| compound | symmetry | system | theory | remark | result | measured |
|---|---|---|---|---|---|---|
| CaAu5Zn(101) surface | I-4m2 | Ca-terminated, with Au beneath | DFT (r2SCAN) | - | electron work function 2.81 eV | - |
| Ag2NiO2 | R-3m | - | HISS | doubtful: it relaxed to a cell whose proportions differ from the given one's by over 8% | V/N 11.9 Å^3/atom | volume = 11.82 Å³/atom (diffraction) |
| Sc3CoRu2Sn3 | P-62m | - | DFT (r2SCAN) | - | V/N 18.1 Å^3/atom | - |
| TaWSi | Pnma | - | DFT (r2SCAN) | - | V/N 15.4 Å^3/atom | - |
| ordered Sc2Hf0.5Ti0.5In3 | I4/mmm | - | LDA (VWN) | - | density of states N(E) averaged over approximately E_F ± 0.4 eV 0.922 states/eV per atom; largest local spin magnetic moment μ_spin 0.006 μ_B | - |
| CdAu2Al | Cm | - | DFT (PBEsol) | - | V/N 17.4 Å^3/atom | - |
| SrIr2Si2 | I4/mmm | - | DFT (PBEsol) | - | lowest optical phonon frequency at Γ (imaginary shown as negative) 131.9 1/cm; phonon-limited basal-plane resistivity at room temperature 18.34 μΩ cm; ρ_c (phonon-limited, 300 K) 10.36 μΩ cm; electron-phonon coupling constant λ 0.221; electron mean free path at room temperature 14.11 nm | - |
| Ni8RhTe8 | Fm-3m | - | DFT (r2SCAN) | - | calculated energy band gap 0.00 eV | - |